GaKTe2 [I-42d, tetragonal]; GGA-PBEsol; mean atomic volume: 35.1 A^3/atom
ZrSe2 [P63mc, hexagonal]; r2SCAN+rVV10; mean atomic volume: 26.0 A^3/atom
InRh [P213, cubic]; GGA-PBEsol; mean atomic volume: 16.8 A^3/atom; vs measured: InRh (Pm-3m): volume = 16.32 Å³/atom (diffraction)
GaSr3Na3As4 [P63mc, hexagonal]; r2SCAN+rVV10; mean atomic volume: 27.1 A^3/atom; vs measured: volume = 27.33 Å³/atom (diffraction)
UCe2N4 [Pbam, orthorhombic]; r²SCAN; mean atomic volume: 15.4 A^3/atom
Cs2H2S [I4/mmm, tetragonal]; HSE; mean atomic volume: 27.6 A^3/atom
Al3Ga2BN2As4 [Cm, monoclinic]; GGA-PBEsol; mean atomic volume: 17.3 A^3/atom
Ru2CeGe2 [I4/mmm, tetragonal]; r2SCAN+rVV10; mean atomic volume: 18.0 A^3/atom
Cu2SiTe3 [Cc, monoclinic]; HSE; mean atomic volume: 26.3 A^3/atom
PdCo2Mn [P4mm, tetragonal]; PET-OMat-S (machine-learned potential); mean atomic volume: 12.8 A^3/atom
Ga2ZnMgBa [I-4m2, tetragonal], +1% uniaxial strain along [110]; r2SCAN+D3(BJ); mean atomic volume: 23.3 A^3/atom
InTlK2Cl8 [I-4, tetragonal], at 1 GPa; r²SCAN; mean atomic volume: 28.8 A^3/atom
Ag2CuMg3 [P4/mmm, tetragonal]; vdW-DF; mean atomic volume: 18.3 A^3/atom
Ni5Co4Cu3 [Pmm2, orthorhombic]; r²SCAN; mean atomic volume: 10.9 A^3/atom
PtLaSi [I41md, tetragonal], -1.5% biaxial strain in the (001) plane; SCAN+rVV10; mean atomic volume: 21.3 A^3/atom
RuMnTaHf [P4mm, tetragonal]; r²SCAN; mean atomic volume: 15.5 A^3/atom
SnPd3Mg6 [P-3m1, trigonal]; r²SCAN; mean atomic volume: 20.0 A^3/atom
pyrite-type PdSe2, +2.25% biaxial strain in the (001) plane; r²SCAN; mean atomic volume: 20.5 A^3/atom; vs measured: unstrained PdSe2 (Pbca): volume = 21.20 Å³/atom (diffraction)
SnGaAu2Sr [Imm2, orthorhombic]; OFR2; mean atomic volume: 22.5 A^3/atom
Pb3MgS2SeTe [I4mm, tetragonal], -0.8% uniaxial strain along [110]; CHGNet 0.3.0 (machine-learned potential); mean atomic volume: 28.9 A^3/atom
ordered In0.2Al0.8N [I-4m2, tetragonal]; GGA-PBEsol; mean atomic volume: 11.4 A^3/atom
Fe3Se2 [Cmcm, orthorhombic]; GGA-PBEsol; mean atomic volume: 13.3 A^3/atom
GaV2C [P63/mmc, hexagonal], +3.6% uniaxial strain along [11-20]; HSE; mean atomic volume: 11.8 A^3/atom
SnAl7Cu4Ni2 [Pm, monoclinic]; GGA-PBEsol; mean atomic volume: 14.2 A^3/atom